[r2SCAN+rVV10] CaO(001) covered by Cu(111) (remark: this method failed a lab check: a work of adhesion's change between two substrates): W_sep = 0.85 J m-2, W_ad (capped at 2γ_metal) = 0.85 J m-2, wetting angle = 123 deg
[r2SCAN with HSE06 band edges] o-HfO₂ in Pca2₁, point defect Y_Hf: spectral width of the emission at T = 300 K (e⁻ capture, initial q = 0) = 0.65 eV
[r2SCAN+rVV10] Cd3Sn2TeI4Br4 in P-3m1: crystal density = 5.44 g cm⁻³, E_hull (compound itself excluded from the hull) = 38 meV atom⁻¹, atomization energy per atom = 2.51 eV per atom
[r2SCAN with HSE06 band edges] Rb2Cu2TiS4 in P42/mcm, Cu vacancy, in the growth that favours it most: defect formation energy of the 0 charge state for E_F at the valence band edge = 1.29 eV, defect formation energy of the -1 charge state for E_F at the valence band edge = 1.42 eV
[r2SCAN meta-GGA] KCu₄Se₃ in P4/mmm: spectral extent of optical hyperbolicity = 0.00 eV, ⟨ε_2^inter⟩ (800–2500 nm) = 3.3
[r2SCAN0] Sr₁₂Al₁₄O₃₃ in I4̄ (remark: without LO-TO splitting): highest-frequency Γ mode without LO–TO splitting = 940 1/cm
[r2SCAN+U] Ni₃TeO₆ in R3: volume per atom = 10 Å3/atom [experimental value: volume 10.34 Å³/atom (diffraction)]
[r2SCAN meta-GGA] VSb₂ contact to 4H-SiC(0001̄): interface energy E_int = 1.82 J m-2
[HSE06 hybrid DFT] Co₃PdPt₂ in Amm2, no spin: computed electronic band gap = 0.0 eV
[r2SCAN+rVV10] Ba₃Si₂As₄ in C2/c, self-localized electron (remark: no self-trapped carrier was found): polaron binding energy = 0.00 eV
[r2SCAN+rVV10] Cs2SbH in Pnma: c-axis hole mass m_h,c = 1.4 m0, hole effective mass along a = 1.5 m0
[GGA-PBEsol] CaPd₄O₈ in R3̄m, +3% biaxial strain in the (0001) plane, other dimensions held: strain energy = 20.62 meV atom⁻¹, avg. in-plane stress (+ = tension) = 7.769 GPa
[r2SCAN+rVV10] Ca₃La₂UP₆ in C2/m: energy separation between the two highest valence bands = 0.22 eV
[HSE06 hybrid DFT] Ti₂At₃Cl₃ in P6̄2m: computed E_g^dir = 2.24 eV, computed E_g^SOC = 2.16 eV
[r2SCAN meta-GGA] Hf3Pd4In2 in P-3m1: computed electronic band gap = 0.0 eV
[r2SCAN meta-GGA] HfNiGa in P6̄2m: Hf 5d projected DOS at the Fermi level (states/eV per Hf atom) = 0.32, Ni 3d projected DOS at the Fermi level (states/eV per Ni atom) = 0.22, Ga 4s projected DOS at the Fermi level (states/eV per Ga atom) = 0.012, Ga 4p projected DOS at the Fermi level (states/eV per Ga atom) = 0.11
[PET-MAD-S 1.6 (machine-learned potential)] CaHgGe in P63/mmc: volume per atom = 24 Å3/atom
[PET-OMat-S (machine-learned potential)] Cs₃VO₂S₂ in Imm2: wavenumber of the lowest-lying optical phonon at the Brillouin zone centre (negative if imaginary) = 37.39 1/cm
[r2SCAN meta-GGA] Pt₂B in Pnma: number of 5d electrons per platinum atom in filled states = 8.9, mean energy of the filled platinum 5d states measured from the Fermi level = -3.86 eV, number of 2p electrons per boron atom in filled states = 2.4, mean energy of the filled boron 2p states measured from the Fermi level = -5.40 eV
[r2SCAN+U+rVV10] Tl₂CuCrBr₆ in Fm3̄m: electric field gradient V_zz at Tl = -0.194 ×10²¹ V/m², Tl quadrupolar asymmetry parameter η_Q = 0.00, electric field gradient V_zz at Cu = 0.64 ×10²¹ V/m², Cu quadrupolar asymmetry parameter η_Q = 0.00, magnitude of C_Q(Cu) = 3.40 MHz, highest-frequency Cu NQR line = 1.70 MHz
[r2SCAN+U] MgFeV₄O₁₂ in P2/m (remark: the magnetic order is undecided): magnetization M = 0.0 Bohr magnetons per atom
[GGA-PBEsol] CaSeO₄ in Cmce, point defect N_O (site 1 of 3), 1 in 16: net magnetic moment of the simulation cell (spin only) = 1 Bohr magnetons, maximum site-projected spin moment = 0.584 Bohr magnetons
[r2SCAN+rVV10 shifted to the HSE06 gap] C₁₁H₁₄Ag₂I₃NS₂ in P1̄: photon energy hν at the 1 per micron onset of direct absorption = 3.09 eV, computed energy difference ΔE (absorption onset minus band gap) = 0.12 eV, photon energy hν at the 10 per micron onset of direct absorption = 3.88 eV, direct absorption coefficient at 589 nm = 0.00 per μm, ideal solar cell efficiency for a 0.5 μm thick absorber with direct absorption only = 3.6 %
[r2SCAN meta-GGA] LaBiO₄ in P2₁/c, at 600 K: lattice thermal conductivity along the a axis within a single 100 nm grain = 1.3 W/m-K, phonon thermal conductivity in the b direction inside one 100 nm grain = 1.9 W/m-K, c-axis lattice thermal conductivity of a single 100 nm grain = 2.0 W/m-K
[HSE06 hybrid DFT] RbCuF₅ in P4/mmm: largest magnitude of the magnetisation integrated over one Cu-centred atomic sphere = 0.58 Bohr magnetons
[HSE06 hybrid DFT] ordered Ba₁.₅Ca₀.₅Si in Ibam, point defect P_Si (remark: further charges may be stable): (+1/0) CTL above the VBM = 0.34 eV, (+1/0) CTL below the CBM = 0.00 eV
[r2SCAN+rVV10] K₃U₂Se₆ in R3̄c: K_0 = 25 GPa
[HSE06 hybrid DFT] TaRuNiCu in Pmmm: DOS within ~0.2 eV of E_F = 0.136 states/eV per atom
[r2SCAN, quasi-harmonic to first order] Fe₃NiP₄ in Pm: r²SCAN orientation-averaged coefficient of linear thermal expansion at 300 K = 9.8 ×10⁻⁶ K⁻¹, linear thermal expansivity α averaged from 300 K to 1000 K using the r2SCAN meta-GGA = 10.8 ×10⁻⁶ K⁻¹, r2SCAN Grüneisen parameter γ at 300 K = 1.48, isochoric temperature derivative of pressure at 300 K from r2SCAN = 4.57 MPa/K
[r2SCAN meta-GGA] UIrSn in P6̄2m: average formation energy E_f for a vacancy set = 1.63 eV
[r2SCAN meta-GGA] LaRhGeO in P4/nmm: La–O nearest-neighbor distance = 2.38 Å, Rh–Ge nearest-neighbor distance = 2.43 Å
[r2SCAN meta-GGA] CuIn0.367Sc0.633O2 in R-3m, random alloy: volume per atom = 13 Å3/atom